{"formula": "sodium cerium thorium telluride (Na2CeThTe4)", "sg": "P2/m", "xc": "r²SCAN+rVV10", "zz component of the Th electric-field-gradient tensor in its principal axis system [×10²¹ V/m²]": -2.27, "Th quadrupolar asymmetry parameter ηQ": 0.35, "modulus of the thorium nuclear quadrupole coupling e²Qq/h [MHz]": 171, "highest ν_NQR(Th) [MHz]": 50.0}
{"formula": "C2H7B7P2ICl", "sg": "P2_1/c", "xc": "diffusion Monte Carlo on cohesion (with LDA's fixed nodes, against r²SCAN)", "cohesive energy correction ΔE_coh from diffusion quantum Monte Carlo [eV per atom]": -0.08}
{"formula": "potassium manganese indium bromide (K3MnIn3Br8)", "sg": "R-3m", "xc": "r²SCAN+U+rVV10", "TCW [K]": -1.6}
{"formula": "ThCsBS4", "sg": "P2_1/m", "xc": "r²SCAN+rVV10", "mean Bader charge on cesium atoms [e]": 0.83, "mean Bader charge on thorium atoms [e]": 2.37, "mean Bader charge on boron atoms [e]": 1.56, "mean Bader charge on sulfur atoms [e]": -1.19}
{"formula": "intermetallic Fe2Co", "sg": "P4/mmm", "xc": "DFT-r2SCAN", "interband contribution to ε2 at 0.5 eV": 24, "interband contribution to ε2 at 0.75 eV": 27, "interband contribution to ε2 at 1 eV": 22, "interband contribution to ε2 at 1.25 eV": 20, "interband contribution to ε2 at 1.5 eV": 18, "interband contribution to ε2 at 2 eV": 19}
{"formula": "Zr5Si3–Si(001) interface, with segregated Sn", "xc": "r²SCAN with HSE06 band edges", "remark": "this method failed its lab check", "Ec − EF at the interface [eV]": 0.28, "EF − Ev at the interface [eV]": 0.83}
{"formula": "intermetallic Ba3Ag2Al4", "sg": "C2/m", "xc": "DFT-r2SCAN", "absorptive part ε2 of the interband dielectric function averaged from 800 to 2500 nm": 25}
{"formula": "intermetallic NiGaSn", "sg": "F-43m", "xc": "N12", "lowest zone-center optical phonon frequency (negative if imaginary) [cm-1]": 156.7}
{"formula": "Bi2ScO4I", "sg": "P4/mmm", "xc": "r²SCAN with spin–orbit coupling", "valence-band spin splitting [meV]": 0.00, "valence-band spin-splitting strength αv [eV Å]": 0.00, "spin splitting ΔCB [meV]": 0.00, "conduction-band spin-splitting coefficient α [eV Å]": 0.00}
{"formula": "iron rhodium zinc germanide (FeRh4Zn2Ge)", "sg": "P4/mmm", "xc": "DFT-r2SCAN", "unscreened free-electron (Drude) plasma energy [eV]": 4.18, "smallest principal Drude plasma energy ħω_p [eV]": 3.96, "ħω of the lowest plasmon [eV]": 19.26, "solar energy absorption of an opaque layer [%]": 45, "visible transmittance T_vis at a film thickness of 10 nm [%]": 19, "energy width ΔE of the hyperbolic window [eV]": 0.00}
{"formula": "nickel copper silver nitride (Ni2CuAgN)", "sg": "P4/mmm", "xc": "DFT-r2SCAN", "per-atom electron population of the occupied N(2p) states": 4.4, "centre of gravity of the occupied N 2p states with respect to the Fermi energy [eV]": -6.33}
{"formula": "LaAs2", "sg": "P21/c", "xc": "r²SCAN with spin–orbit coupling", "remark": "The undoped crystal's own electrons and holes change the coefficient by 10 μV/K or more up to 10¹⁸ per cm³ at 300 K, up to 10¹⁹ at 600 K and up to 10²⁰ at 900 K, and the second set's often at heavier doping and lower temperature too. Those values, of which some even have their sign reversed, hang on the gap, and on giving electrons and holes the same relaxation time. r2SCAN usually makes a gap too narrow. HSE06 gives these bands a gap of 0.37 eV", "ni(300 K) [cm^-3]": 8.2e+16, "ni(600 K) [cm^-3]": 4.1e+18, "ni(900 K) [cm^-3]": 2.1e+19}
{"formula": "CaLaCoNbO6", "sg": "Pc", "xc": "r²SCAN+U", "magnetic moment [μB/atom]": 0.00}
{"formula": "monticellite (CaMgSiO4)", "sg": "Pnma", "case": "temperature: 300", "xc": "DFT-HSE06", "phonon thermal conductivity in the direction of highest conductivity at 300 K from HSE06 Boltzmann transport calculations [W/(m·K)]": 6.72, "isotropic average of κl at 300 K in the absence of isotopic disorder (HSE06 Boltzmann transport calculation) [W/(m·K)]": 6.05, "relative contribution of four-phonon processes to the scattering of heat-carrying modes at 300 K, from the Boltzmann transport equation with HSE06 [%]": 6.2, "thermal-conductivity-weighted median phonon mean free path at 300 K from HSE06 BTE calculations [nm]": 22.6, "a-axis lattice thermal conductivity at 300 K (BTE, HSE06) [W/(m·K)]": 4.43, "BTE-calculated LTC along the b axis at 300 K using HSE06 [W/(m·K)]": 6.72, "measured": "thermal conductivity 3.31 W/(m K) (polycrystal, 98.3% dense, 308 K, steady state on a machined disk)"}
{"formula": "C12H19Cl3N2O", "sg": "P1", "xc": "r²SCAN+rVV10", "volume [Å³ per atom]": 9.6}
{"formula": "VOF3", "sg": "P2_1/c", "case": "neutral oxygen monovacancy (v_O), O-rich chemical potentials", "xc": "r²SCAN+rVV10", "E_f (unrelaxed) [eV]": 3.51, "total magnetic moment change ΔM [μB]": 2}
{"formula": "ordered Ba0.05Ca0.95", "sg": "P4/mmm", "xc": "DFT-r2SCAN", "ρλ product along the least favorable axis [×10⁻¹⁶ Ω m²]": 30.7}
{"formula": "Bi2NdO4I", "sg": "P4/mmm", "case": "T/K = 600", "xc": "DFT-r2SCAN", "median phonon group velocity (heat-carrying modes, minimum-κ direction) [km s⁻¹]": 1.8, "median relaxation time of heat-carrying phonons along the lowest-κ direction [ps]": 18}
{"formula": "cubic CeO2", "xc": "PBEsol+D4", "lowest zone-center optical phonon frequency (negative if imaginary) [cm-1]": 283.8, "orientationally averaged electronic relative permittivity εr,∞": 7.728, "mean long-wavelength refractive index": 2.780, "linear birefringence (e-ray index minus o-ray index)": 0.000, "measured": "electronic permittivity 5.31 (single crystal, transmissivity and reflectivity), refractive index 2.2 (cubic, at 5000 nm)"}
{"formula": "VSrSi2O7", "sg": "Cmcm", "xc": "r²SCAN+U", "stiffness coefficient c44 [GPa]": 35.4, "stiffness coefficient c55 [GPa]": 79.4, "stiffness coefficient c66 [GPa]": 23.3}
{"formula": "ZnInGa2", "sg": "P4/mmm", "xc": "DFT-r2SCAN", "mean Bader charge on zinc atoms [e]": 0.04, "mean Bader charge on indium atoms [e]": 0.14, "mean Bader charge on gallium atoms [e]": -0.09}
{"formula": "nickel rhenium fluoride (NiReF6)", "sg": "R-3", "xc": "r²SCAN+U", "mean Bader charge on nickel atoms [e]": 1.54, "mean Bader charge on rhenium atoms [e]": 2.58, "mean Bader charge on fluorine atoms [e]": -0.69}
{"formula": "NiPdAs4", "sg": "P21/c", "xc": "DFT-r2SCAN", "unscreened free-electron (Drude) plasma energy [eV]": 2.29, "smallest principal Drude plasma energy ħω_p [eV]": 2.17, "ħω of the lowest plasmon [eV]": 20.09, "solar energy absorption of an opaque layer [%]": 42, "visible transmittance T_vis at a film thickness of 10 nm [%]": 12, "energy width ΔE of the hyperbolic window [eV]": 0.00}
{"formula": "Hf2ZrSeS5", "sg": "Cm", "xc": "PET-MAD-S 1.6 (machine-learned potential)", "bulk elastic modulus [GPa]": 52}